First-principles data

formula & space group & case & measured & theory & remark & result \\
\hline
tetragonal SrAuZn$_{2}$Sn & I4mm & neutral gold vacancy, periodic cell with 25 atoms & - & r²SCAN+D3(BJ)+SOC & - & D(E) averaged from about 0.4 eV below to about 0.4 eV above E$_{F}$ 0.351 states/eV per atom \\
triclinic Na$_{2}$NiVS$_{4}$ & P$\bar{1}$ & - & - & DFT (r2SCAN) & - & mean atoms-in-molecules (AIM) basin volume for Na 10.1 Å³; mean atoms-in-molecules (AIM) basin volume for Ni 12.9 Å³; mean atoms-in-molecules (AIM) basin volume for V 9.7 Å³; mean atoms-in-molecules (AIM) basin volume for S 32.3 Å³ \\
orthorhombic TiW(110) surface & Cmmm & - & - & DFT (r2SCAN) & - & electron work function 4.26 eV \\
cubic PbZr$_{3}$O$_{4}$F$_{6}$ & Fm$\bar{3}$m & - & - & r²SCAN shifted to the HSE06 gap & - & energy at which direct absorption first reaches 10 per micrometre 5.76 eV; direct absorption coefficient at 589 nm 0.00 per μm; ideal PCE at 0.5 μm absorber thickness (direct transitions only) 0.0 % \\
monoclinic CsVCl$_{14}$ & C2 & - & - & r²SCAN+rVV10 & - & V/N 30.0 Å^3/atom \\
Pt$_{3}$Sn(111) deposited on TiO$_{2}$(001) (anatase type) & - & - & - & r²SCAN+rVV10 & this method failed a lab check: a work of adhesion's change between two substrates & work of interfacial separation per unit area 0.88 J/m2; work of adhesion (capped at twice the metal surface energy) 0.88 J/m2; contact angle θ 119 degrees \\
tetragonal CaPdSn$_{3}$ & I4mm & - & - & DFT (r2SCAN) & - & calculated band gap 0.00 eV \\
trigonal BaInGe(11$\bar{2}$0) surface & P3m1 & t$_{film}$ = 4.6 Å & - & DFT (r2SCAN) & - & D(E) averaged from about 0.2 eV below to about 0.2 eV above E$_{F}$ 1.073 states/eV per atom \\
ScAs3Se4Te2 & Cm & - & - & MACE-MPA-0+D3(BJ) (machine-learned potential) & without LO-TO splitting & highest Γ-point phonon frequency 248 1/cm \\
trigonal CaZn$_{2}$Sb$_{2}$ & P$\bar{3}$m1 & start: HSE06 & band gap 0.26 eV (polycrystal, thermal gap from the Seebeck maximum) & GW (G₀W₀@HSE06) & - & calculated band gap 0.68 eV \\
monoclinic CaV$_{2}$O$_{6}$(20$\bar{1}$) surface & C2/m & on: anion & - & DFT (r2SCAN) & - & CH$_{3}$ adsorption energy at an anion site 0.93 eV \\
orthorhombic Pd$_{8}$ZnAl$_{2}$ & Immm & - & - & DFT (r2SCAN) & - & density of electronic states at ε$_{F}$ 0.38 per eV per atom \\
hexagonal BiTeCl & P6$_{3}$mc & - & band gap 0.7 eV (polar hexagonal layered, optical spectroscopy) & revPBE+D3 & - & calculated direct band gap 1.22 eV \\
In3GaP4 & P-43m & (110) surface, ending in P over 2 In, from the bulk band edges & - & DFT (r2SCAN) & - & surface electron affinity (EA) 4.11 eV \\
monoclinic Ca$_{2}$Rh$_{3}$O$_{8}$ & C2/m & - & - & hybrid DFT (HSE06) & - & calculated band gap 1.57 eV \\
triclinic ZnInCl$_{3}$ & P1 & - & - & r²SCAN+rVV10 & - & conduction-band effective mass 0.59 mₑ \\